Computed values

With HSE06, we obtain for Rb₂Sb₂Al₂O₇ (space group P3̄m1) (same cell size and shape as K₂Sb₂Al₂O₇) a calculated lowest direct bandgap of 4.730 eV.
With GW (G0W0@PBE), we obtain for BAl₂As₃ (space group P3m1) a calculated lowest direct bandgap of 1.054 eV.
As measured, bulk GeO2 (rutile, P42/mnm) has a band gap of 4.68 eV (10 K, optical absorption). Calculations on a (0 0 1)-oriented cristobalite-type germanium oxide surface (space group P4₁2₁2) (10.8 Å slab) with PBEsol yield a calculated lowest direct bandgap of 2.146 eV.
With GW (G0W0@PBEsol), we obtain for LiScS2 (space group R-3m) a calculated lowest direct bandgap of 4.175 eV.
Calculations on bismuth(III) bromide (space group C2/m) with LDA yield a calculated lowest direct bandgap of 2.509 eV.
With HSE06, we obtain for cubic dirubidium telluride ([001] axis strained uniaxially by -2%) a calculated lowest direct bandgap of 2.794 eV.
Calculations on Ge₂PBr (space group Pmn2₁) with LDA yield a calculated lowest direct bandgap of 1.053 eV.
Calculations on matlockite-type BaFI (space group P4/nmm) with HSE06 yield a calculated lowest direct bandgap of 4.910 eV.
With HSE06@PBE, we obtain for rock-salt MgS (space group Fm-3m) (at 10 GPa) a calculated lowest direct bandgap of 5.910 eV.
Experimentally, ZnS (P63mc) has a band gap of 3.91 eV (2H, 2 K, gap at Gamma). With mBJ, we obtain for wurtzite ZnS (space group P63mc) a calculated lowest direct bandgap of 3.893 eV.
Calculations on BaAl₂ZrO₆ (space group R32) (pressure: 12 GPa) with HSE06@PBE yield a calculated lowest direct bandgap of 5.047 eV.
Calculations on Mg3NF3 (space group Pm-3m) (+2.4% biaxial strain in the (111) plane) with PBE yield a calculated lowest direct bandgap of 3.115 eV.
Calculations on HfSi₇C₈ (space group Pm) with r2SCAN yield a calculated lowest direct bandgap of 2.274 eV.
With AM05, we obtain for ScInAlN₃ (space group P3m1) a calculated lowest direct bandgap of 2.160 eV.
With PBE0@PBE, we obtain for AlBP₂ (space group R3m) (under biaxial strain of -1% in the (112̄0) plane) a calculated lowest direct bandgap of 2.959 eV.
Calculations on ordered Si₁.₅Ge₁.₅N₄ (space group Pm) (shear strain of +1.5% between the [100] and [010] directions) with HSE06@PBE yield a calculated lowest direct bandgap of 4.659 eV.